Simulation summary

HfNb2N (P4/nmm) was studied in DFT-PBEsol, where its minimum optical phonon frequency ω_min at the Γ point (imaginary modes negative) equals 71.15 cm⁻¹. Within PET-OMat-S (machine-learned potential), the nickel germanide Ni2Ge3 (C2/c, monoclinic) is found to have a minimum optical phonon frequency ω_min at the Γ point (imaginary modes negative) of 67.95 cm⁻¹. iron monosilicide (Pm-3m, cubic) (+2% biaxial (110) strain at constant perpendicular cell length) was studied in CHGNet 0.3.0 (machine-learned potential), where its minimum optical phonon frequency ω_min at the Γ point (imaginary modes negative) equals -123.6 cm⁻¹. AgCNS (Pnnm, orthorhombic) (+1.5% isotropic strain within the (001) plane) was studied in DFT-HSE06, where its minimum optical phonon frequency ω_min at the Γ point (imaginary modes negative) equals 17.69 cm⁻¹. theta-aluminum(III) oxide was studied in DFT-r2SCAN, where its minimum optical phonon frequency ω_min at the Γ point (imaginary modes negative) equals 197.6 cm⁻¹, its mean high-frequency relative permittivity equals 2.973 and its n_avg (long-wavelength limit, mean over directions) equals 1.724. Experimentally, Al2O3 (amorphous) has an electronic permittivity of 3.2. Experimentally, Al2O3 (sapphire, R-3c) has a refractive index of 1.77 (visible). Within DFT-r2SCAN, the scandium oxide Sc6O (P-31m, trigonal) is found to have a minimum optical phonon frequency ω_min at the Γ point (imaginary modes negative) of 150.6 cm⁻¹. Within MACE-MPA-0 (machine-learned potential), In2PAs (P3m1, trigonal) (using the In2PSb cell parameters) is found to have a minimum optical phonon frequency ω_min at the Γ point (imaginary modes negative) of 41.78 cm⁻¹. Within DFT-PBEsol, the titanium bismuth sulfide TiBiS2 (P-6m2, hexagonal) (under +3.6% shear between [11-20] and [0001]) is found to have a minimum optical phonon frequency ω_min at the Γ point (imaginary modes negative) of 39.61 cm⁻¹. Mg5S3SeTe (Imm2, orthorhombic) (under 2 GPa pressure) was studied in DFT-r2SCAN, where its minimum optical phonon frequency ω_min at the Γ point (imaginary modes negative) equals 47.69 cm⁻¹, its mean high-frequency relative permittivity equals 4.190 and its n_avg (long-wavelength limit, mean over directions) equals 2.047. the indium aluminum antimonide In7AlSb8 (F-43m, cubic) was studied in DFT-PBEsol, where its minimum optical phonon frequency ω_min at the Γ point (imaginary modes negative) equals 31.16 cm⁻¹, its directionally averaged lattice thermal conductivity κL at 300 K equals 9.096 W/m·K and its mean κ_lat of the monoisotopic crystal at T = 300 K equals 9.137 W/m·K. cobalt cyanamide (P6_3/mmc, hexagonal) (-1% isotropic strain within the (0001) plane) was studied in DFT-PBEsol, where its minimum optical phonon frequency ω_min at the Γ point (imaginary modes negative) equals 81.96 cm⁻¹. the Ti-Fe compound Ti4Fe (I4/m, tetragonal) (under 6 GPa pressure) was studied in MACE-MPA-0 (machine-learned potential), where its minimum optical phonon frequency ω_min at the Γ point (imaginary modes negative) equals 91.15 cm⁻¹. Within DFT-r2SCAN, LiGaSTe (I212121) is found to have a minimum optical phonon frequency ω_min at the Γ point (imaginary modes negative) of 74.75 cm⁻¹. Within DFT-PBEsol, calcium metatantalate (P4/mmm, tetragonal) (using the SrTa2O6 cell parameters) is found to have a minimum optical phonon frequency ω_min at the Γ point (imaginary modes negative) of -74.14 cm⁻¹, a mean high-frequency relative permittivity of 5.200 and a n_avg (long-wavelength limit, mean over directions) of 2.280. Within rVV10, lithium hexachlorohafnate (P-31m, trigonal) (using the Li2HfBr6 cell parameters) is found to have a minimum optical phonon frequency ω_min at the Γ point (imaginary modes negative) of 66.06 cm⁻¹. Within DFT-PBEsol, Ba2PCl (R-3m, rhombohedral) is found to have a minimum optical phonon frequency ω_min at the Γ point (imaginary modes negative) of 74.94 cm⁻¹, a directionally averaged lattice thermal conductivity κL at 300 K of 1.957 W/m·K, a κL (⊥ c, 300 K) of 2.438 W/m·K, a lattice thermal conductivity in the c direction at 300 K of 0.996 W/m·K and a mean κ_lat of the monoisotopic crystal at T = 300 K of 1.968 W/m·K. Within GFN1-xTB (tight binding), lead diselenide (I4/mcm, tetragonal) (ε_[100] = +1.5%, uniaxial) is found to have a minimum optical phonon frequency ω_min at the Γ point (imaginary modes negative) of 40.10 cm⁻¹. Within DFT-r2SCAN, Cs2PbBrI3 (Immm, orthorhombic) (-0.8% isotropic strain within the (001) plane) is found to have a minimum optical phonon frequency ω_min at the Γ point (imaginary modes negative) of 17.37 cm⁻¹, a mean high-frequency relative permittivity of 3.798 and a n_avg (long-wavelength limit, mean over directions) of 1.949. Ge5SSeTe3 (Cm, monoclinic) was studied in PET-OMAD-S (machine-learned potential), where its minimum optical phonon frequency ω_min at the Γ point (imaginary modes negative) equals 43.08 cm⁻¹. the Hf-Ir-Cu compound HfIrCu (Cmcm, orthorhombic) (-2.25% isotropic strain within the (010) plane) was studied in DFT-r2SCAN, where its minimum optical phonon frequency ω_min at the Γ point (imaginary modes negative) equals 85.72 cm⁻¹. Cs2Al2As2S (C2/m, monoclinic) was studied in DFT-r2SCAN, where its minimum optical phonon frequency ω_min at the Γ point (imaginary modes negative) equals 50.48 cm⁻¹, its mean high-frequency relative permittivity equals 5.539 and its n_avg (long-wavelength limit, mean over directions) equals 2.353. the rubidium lithium tin chloride RbLiSnCl6 (P312, trigonal) (+0.8% isotropic strain within the (0001) plane) was studied in DFT-HSE06, where its minimum optical phonon frequency ω_min at the Γ point (imaginary modes negative) equals 45.42 cm⁻¹. stannite Cu2HgSnTe4 was studied in DFT-PBEsol, where its minimum optical phonon frequency ω_min at the Γ point (imaginary modes negative) equals 36.15 cm⁻¹, its lattice thermal conductivity in the c direction at 300 K equals 2.542 W/m·K and its mean κ_lat of the monoisotopic crystal at T = 300 K equals 3.018 W/m·K. In experiments on it, the thermal conductivity is 1.1 W/(m K) (295 K, less the electrons' part, lattice part). Within SevenNet-l3i5+D3(BJ) (machine-learned potential), the rubidium sodium iodide Rb3Na2I5 (Immm, orthorhombic) is found to have a minimum optical phonon frequency ω_min at the Γ point (imaginary modes negative) of 20.38 cm⁻¹. Within SevenNet-l3i5 (machine-learned potential), Hg2Cd2Se3Te (Pm) is found to have a minimum optical phonon frequency ω_min at the Γ point (imaginary modes negative) of 19.55 cm⁻¹. Within DFT-PBEsol, Sr2AuO2F (R-3m, rhombohedral) is found to have a minimum optical phonon frequency ω_min at the Γ point (imaginary modes negative) of 56.88 cm⁻¹. Within DFT-PBEsol, the palladium gold phosphide Pd5AuP (P4/mmm, tetragonal) is found to have a minimum optical phonon frequency ω_min at the Γ point (imaginary modes negative) of 77.04 cm⁻¹. AlSn3Cu2 (Fmm2) (-3.6% uniaxial strain along [010]) was studied in DFT-PBEsol, where its minimum optical phonon frequency ω_min at the Γ point (imaginary modes negative) equals 72.31 cm⁻¹. the cesium sodium mercury telluride CsNaHgTe2 (I-4m2, tetragonal) was studied in DFT-r2SCAN, where its minimum optical phonon frequency ω_min at the Γ point (imaginary modes negative) equals 41.31 cm⁻¹. Within DFT-HSE06, the Hf-Pt-Ni-Ga compound HfPtNiGa (P-6m2, hexagonal) is found to have a minimum optical phonon frequency ω_min at the Γ point (imaginary modes negative) of 78.69 cm⁻¹. the Ti-Zn-Pb compound Ti2ZnPb (P4/mmm, tetragonal) (using the Ti2ZnGa cell parameters) was studied in DFT (LDA), where its minimum optical phonon frequency ω_min at the Γ point (imaginary modes negative) equals 163.6 cm⁻¹. AgCuHgPbSe4 (I-4, tetragonal) was studied in DFT-r2SCAN (remark: metallic, and in good metals electrons carry most of the heat; the lattice part leaves out scattering by electrons, so may be too high), where its minimum optical phonon frequency ω_min at the Γ point (imaginary modes negative) equals 27.37 cm⁻¹, its directionally averaged lattice thermal conductivity κL at 300 K equals 0.877 W/m·K, its κL (⊥ c, 300 K) equals 0.947 W/m·K, its lattice thermal conductivity in the c direction at 300 K equals 0.736 W/m·K and its mean κ_lat of the monoisotopic crystal at T = 300 K equals 0.878 W/m·K.